First-principles data

compound	space group	functional	result	experiment
orthorhombic Co3PtSc4	Pmmm	DFT-r2SCAN	G 65.8 GPa; Young's modulus of elasticity 165 GPa; Poisson's coefficient ν 0.26; mass per unit volume 7.09 g cm⁻³; incompressibility K 113 GPa; A^U 0.00	-
Ru2Ga3	I4/mmm	DFT-r2SCAN	G 74.5 GPa; Young's modulus of elasticity 198 GPa; Poisson's coefficient ν 0.33; mass per unit volume 9.91 g cm⁻³; incompressibility K 192 GPa; A^U 0.11	-
monoclinic BiInO3 (bismuth indate)	C2/c	DFT-r2SCAN	G 44.6 GPa; Young's modulus of elasticity 114 GPa; Poisson's coefficient ν 0.28; mass per unit volume 8.43 g cm⁻³; incompressibility K 81.8 GPa; A^U 0.33	-
tetragonal B4Rh15Y5	P4/mmm	DFT-r2SCAN	G 83.4 GPa; Young's modulus of elasticity 218 GPa; Poisson's coefficient ν 0.31; mass per unit volume 9.49 g cm⁻³; incompressibility K 191 GPa; A^U 0.16	-
TbAl2	Fd-3m	DFT-r2SCAN	G 65.3 GPa; Young's modulus of elasticity 156 GPa; Poisson's coefficient ν 0.20; mass per unit volume 5.84 g cm⁻³; incompressibility K 86.2 GPa; A^U 0.10	density = 5.807 g/cm³ (X-ray density)
orthorhombic FePd4Ti	Cmmm	DFT-r2SCAN	G 64.0 GPa; Young's modulus of elasticity 171 GPa; Poisson's coefficient ν 0.33; mass per unit volume 10.1 g cm⁻³; incompressibility K 172 GPa; A^U 0.70	-
Y3Fe2Si3	Cmcm	DFT-r2SCAN	G 68.6 GPa; Young's modulus of elasticity 165 GPa; Poisson's coefficient ν 0.20; mass per unit volume 5.09 g cm⁻³; incompressibility K 92.1 GPa; A^U 0.34	-
Ba2In4GaAl3	P-4m2	DFT-r2SCAN	G 24.4 GPa; Young's modulus of elasticity 62.3 GPa; Poisson's coefficient ν 0.28; mass per unit volume 5.51 g cm⁻³; incompressibility K 46.3 GPa	-
Fe4Ni3	P-1	DFT-r2SCAN	G 62 GPa	-
tetragonal GaIO6Zn	P4_2nm	r2SCAN+rVV10	G 86 GPa; Young's modulus of elasticity 225 GPa	-
tetragonal CoFe6Si	P4/mmm	DFT-r2SCAN	G 87.9 GPa; Young's modulus of elasticity 227 GPa; Poisson's coefficient ν 0.29; mass per unit volume 7.68 g cm⁻³; incompressibility K 182 GPa; A^U 1.2	-
tetragonal Ca2Ga4Rh3Zn	P-4m2	DFT-r2SCAN	G 20.7 GPa; Young's modulus of elasticity 58.0 GPa; Poisson's coefficient ν 0.40; mass per unit volume 6.73 g cm⁻³; incompressibility K 95.1 GPa; A^U 1.6	-
orthorhombic GaInO3	Pna2_1	DFT-r2SCAN	G 59 GPa; Young's modulus of elasticity 157 GPa	-
YNiGa4	Cmcm	DFT-r2SCAN	G 53 GPa; Young's modulus of elasticity 134 GPa	-
hexagonal AuSiSr	P-6m2	DFT-r2SCAN	G 31.6 GPa; Young's modulus of elasticity 82.0 GPa; Poisson's coefficient ν 0.30; mass per unit volume 7.06 g cm⁻³; incompressibility K 64.2 GPa; A^U 0.28	-
Zr3Se4	Cmmm	DFT-r2SCAN	G 41 GPa; Young's modulus of elasticity 106 GPa	-
orthorhombic SrY2O4 (strontium yttrium oxide)	Cmcm	DFT-r2SCAN	G 63 GPa; Young's modulus of elasticity 163 GPa	SrY2O4 (Pnma): shear modulus = 64 GPa (polycrystal, 99% dense, ultrasonic pulse-echo), Young's modulus = 162 GPa (polycrystal, 99% dense, ultrasonic pulse-echo)
orthorhombic La3NiSn7	Amm2	DFT-r2SCAN	G 35.2 GPa; Young's modulus of elasticity 89.1 GPa; Poisson's coefficient ν 0.27; mass per unit volume 7.36 g cm⁻³; incompressibility K 62.9 GPa; A^U 0.20	-
tetragonal NbSc2Si2	P4/mbm	DFT-r2SCAN	G 86.9 GPa; Young's modulus of elasticity 209 GPa; Poisson's coefficient ν 0.20; mass per unit volume 4.38 g cm⁻³; incompressibility K 113 GPa; A^U 0.34	-
rock-salt SeZr	-	DFT-r2SCAN	G 37 GPa; Young's modulus of elasticity 100 GPa	-
orthorhombic Ge6Sr7	Pnma	DFT-r2SCAN	G 25.9 GPa; Young's modulus of elasticity 62.9 GPa; Poisson's coefficient ν 0.22; mass per unit volume 4.41 g cm⁻³; incompressibility K 36.6 GPa; A^U 0.23	-
HfFe2Pd9	P4/mmm	DFT-r2SCAN	G 75.2 GPa; Young's modulus of elasticity 199 GPa; Poisson's coefficient ν 0.32; mass per unit volume 11.6 g cm⁻³; incompressibility K 187 GPa; A^U 0.79	-
Ti2VC3	Pnma	DFT-r2SCAN	G 209 GPa; Young's modulus of elasticity 503 GPa	-
monoclinic Sb2SnTe3Y6	C2/m	r2SCAN+rVV10	G 38.9 GPa; Young's modulus of elasticity 97.0 GPa; Poisson's coefficient ν 0.25; mass per unit volume 6.00 g cm⁻³; incompressibility K 63.9 GPa; A^U 1.3	-